With r²SCAN, we obtain for L12 ScPd$_{3}$ a DOS within ~0.2 eV of E$_{F}$ of 0.638 states/eV per atom and a mean magnitude of the group velocity on the Fermi surface of 3.879 10⁵ m/s. Calculations on Ba$_{2}$FeTiO$_{6}$ (I4/mmm) with r²SCAN yield a calculated E$_{g}$ (direct) of 1.16 eV. With MACE-MPA-0 (machine-learned potential), we obtain for TaMoW2 (P4/mmm) (remark: without LO-TO splitting) a top zone-centre optical mode of 213 cm-1. Calculations on face-centered cubic Au with MACE-MPA-0 (machine-learned potential) yield a mean atomic volume of 18 A^3/atom. Measurements on it find a volume of 16.96 Å³/atom (diffraction). Calculations on CsUOCl$_{4}$ (P4/m) with r²SCAN yield an E$_{form}$ of -2.5 eV atom⁻¹. With r²SCAN+rVV10, we obtain for orthorhombic CsPbBr$_{3}$ (Pnma) a mean atomic volume of 39 A^3/atom. When it is measured, the volume is 39.83 Å³/atom (diffraction). With GGA-PBE, we obtain for KClO$_{4}$ (I4$_{1}$/amd) a calculated band-gap energy of 5.3 eV. When KClO4 (Pnma) is measured, the band gap is 6.0 eV (approximate value). With GGA-PBEsol, we obtain for Ta$_{3}$WMo$_{2}$ (Amm2) (under uniaxial strain of -2.25% in the [010] direction) a calculated band-gap energy of 0.0 eV. With r²SCAN+D3(BJ), we obtain for a neutral P interstitial in GaAl2PAs2 (Pm) (24-atom cell) (remark: doubtful: the moment doesn't fit the electron count, so bands are partly filled on this k-mesh) a calculated widest DOS gap near the Fermi level E$_{F}$ of 0.576 eV and a calculated energy gap between occupied and unoccupied states of 0.000 eV. With GGA-PBEsol, we obtain for α-Tl an elastic stiffness coefficient c$_{13}$ of 30.63 GPa, an elastic stiffness coefficient c$_{33}$ of 62.62 GPa, an elastic stiffness coefficient c$_{44}$ of 9.79 GPa and an isotropic Poisson ratio (VRH) of 0.419. Measurements on it find a C13 of 29 GPa (single crystal, 300 K, ultrasonic pulse-echo), a C33 of 52.8 GPa (single crystal, 300 K, ultrasonic pulse-echo), a C44 of 7.27 GPa (alpha, hcp, single crystal, 295 K, adiabatic) and a Poisson's ratio of 0.45 (polycrystal, 295 K). Calculations on Rb2KBiF6 (C2/m) with HSE06 yield a magnetization M of 0.0 μB/atom. Calculations on FeAs2 (I4/mcm) (no spin) with r²SCAN yield a calculated band-gap energy of 0.0 eV. Measurements on FeAs2 (marcasite, Pnnm) find a band gap of 0.2 eV. With r²SCAN+U, we obtain for wolframite-type FeNbO$_{4}$ a shear modulus G of 79.2 GPa and an elastic modulus (E) of 210 GPa. Calculations on ScCuSi (P6$_{3}$mc) with r²SCAN yield an E$_{form}$ of -0.7 eV atom⁻¹. Calculations on ReSbTe (C2/m) with r²SCAN+rVV10 yield a calculated band-gap energy of 0.0 eV. With r²SCAN, we obtain for ScMo$_{2}$CN$_{2}$ (P6$_{3}$/mmc) a mean atomic volume of 10 A^3/atom.